Calculated properties

NiZnGa [P42/mmc, No. 131] by DFT-r2SCAN -> average DOS within approximately ±0.2 eV of the Fermi level 0.370 states/eV per atom, intraband plasma frequency ωp (isotropic average) 6.398 eV, intraband plasma frequency ωp (E ∥ ab) 6.791 eV, free-carrier plasma energy in the c direction 5.528 eV, mean ρ0 × λ over crystal directions 10.29 10⁻¹⁶ Ω m², ρλ figure of merit for basal-plane transport 9.463 10⁻¹⁶ Ω m²
MnAs4S7 [C2/m, No. 12] by r²SCAN+rVV10 -> single-crystal elastic constant C46 2.5 GPa
RuTa2O7F [Cmmm, No. 65], temp. 600 K by DFT-r2SCAN -> phonon frequency below which 50% of the heat is carried for a grain size of 100 nm 105 cm^-1, phonon frequency below which 90% of the heat is carried for a grain size of 100 nm 376 cm^-1
RbKS [Pnma, No. 62], vacant K site by r²SCAN+rVV10 with HSE06 band edges (remark: further charges may be stable) -> zero-phonon line for electron capture in charge state 0 2.45 eV, Franck–Condon shift for electron capture at charge 0 0.54 eV, mean energy of the phonons coupled to electron capture by a center of charge 0 18 meV, lower limit on the Huang–Rhys factor for electron capture by a center of charge 0 31.0, classical electron capture barrier for charge state 0 1.67 eV, PL peak position for radiative electron capture by the 0 charge state 1.91 eV
NaCuCdF6 [P-31c, No. 163] by DFT-r2SCAN -> principal component of the electric field gradient at the sodium site 0.34 ×10²¹ V/m², asymmetry parameter η of the Na EFG tensor 0.00, abs(CQ) for Na 0.845 MHz, maximum sodium nuclear quadrupole resonance (NQR) frequency 0.423 MHz, principal component of the electric field gradient at the copper site -0.41 ×10²¹ V/m², asymmetry parameter η of the Cu EFG tensor 0.00
SrAg4Sn2 [P42/mnm, No. 136] by DFT-r2SCAN -> Fermi-level DOS projected onto Sr 4d orbitals (per eV per Sr atom) 0.54, Fermi-level DOS projected onto Ag 4d orbitals (per eV per Ag atom) 0.090, Fermi-level DOS projected onto Sn 5s orbitals (per eV per Sn atom) 0.032, Fermi-level DOS projected onto Sn 5p orbitals (per eV per Sn atom) 1.05
Mg8RuAg2 [C2/m, No. 12] by DFT-r2SCAN -> formation energy per atom -0.07 eV per atom
RbTiPO5 [Pna21, No. 33], at 5 GPa by DFT-HSE06 -> computed band gap 4.92 eV [expt.: RbTiPO5 (Pna21) at ambient pressure: optical gap = 3.44 eV (along a, polarized transmission)]